[r²SCAN+U] iron phosphate (FePO4) (Pc, monoclinic): cell volume per atom = 15.7 Å3/atom; vs measured: FePO4 (P3121): volume = 13.73 Å³/atom (diffraction)